Reported measurements

| composition | unit cell volume, experimental |
|---|---|
| K2Ag2GeSe4 (Fddd, 72 atoms per cell) | 1988 Å³, or 27.61 Å³ per atom |
| Ca(GaO2)2 (Pnma, 28 atoms per cell, laboratory powder XRD) | 287.7 Å³, or 10.27 Å³ per atom |
| Zr5Si3 (D8_8, P63/mcm, Z = 2) | 299.8 Å³, or 18.73 Å³ per atom |
| CsRe3Se4Br2 (P21/c, Z = 4, diffraction) | 1098 Å³, or 27.45 Å³ per atom |
| Ho3AlN (Pm-3m, Z = 1, X-ray powder diffraction) | 105.5 Å³, or 21.09 Å³ per atom |
| CaNa(ReO4)3 (ThCd[MoO4]3 type, hexagonal, P63/m, 34 atoms per cell, single crystal, 293 K, single-crystal XRD) | 542.2 Å³, or 15.95 Å³ per atom |
| C15H11 (P-1, 52 atoms per cell, 100 K, diffraction) | 505.6 Å³, or 9.72 Å³ per atom |
| PrPtIn (P-62m, 9 atoms per cell, powder X-ray diffraction) | 205.2 Å³, or 22.79 Å³ per atom |
| Sc3FeC4 (Immm, 16 atoms per cell, 293 K, X-ray diffraction) | 178.6 Å³, or 11.16 Å³ per atom |
| CuAlS2 (chalcopyrite, I-42d, Z = 4, 298 K) | 295.8 Å³, or 18.49 Å³ per atom |
| K7NbAs4 (Pmn21, Z = 2, diffraction) | 775.6 Å³, or 32.32 Å³ per atom |
| Sb (A7 rhombohedral (hexagonal axes), R-3m, hexagonal axes, 6 atoms per cell) | 180.4 Å³, or 30.06 Å³ per atom |